First-principles data

r2SCAN run on Sr₂CuO₂F₂ (space group Cmce, no. 64) finished: largest site-resolved magnetic moment = 0.50 Bohr magnetons, μ_0M_s = 0.00 T, ferromagnetic stabilization energy relative to the lowest competing magnetic order = -73 meV per magnetic atom
PBE run on SrPbTi₂O₆ (space group Imm2, no. 44), uniaxial strain ε = +1.5% along [001] (remark: doubtful) finished: hole effective mass (harmonic mean over directions) = 1.222 mₑ
r2SCAN+U run on tetragonal Sr₂FeOsO₆ finished: μ_0M_s = 0.00 T
HSE06 run on TlAuF₆ (space group R3̄m, no. 166) finished: computed direct band gap = 3.48 eV, density ρ = 6.02 g/cm3, E_hull (compound itself excluded from the hull) = 204 meV/atom
r2SCAN+rVV10 run on Hf₂ZrN₃I₃ (space group Pmmn, no. 59) finished: density ρ = 6.70 g/cm3, E_hull (compound itself excluded from the hull) = 1 meV/atom, cohesive energy = 5.91 eV per atom
r2SCAN run on TiAl3-type HfGa₃ finished: net magnetization = 0.0 μ_B/atom
PBEsol run on CaGaSiH (space group P3m1, no. 156), +1.5% (0001) biaxial strain finished: average volume per atom = 17 A^3/atom [experiment: unstrained CaGaSiH (P3m1): volume 17.26 Å³/atom (diffraction)]
PBE+D3(BJ) run on InSbSeTe₂, 2D sheet finished: computed energy gap = 0.5 eV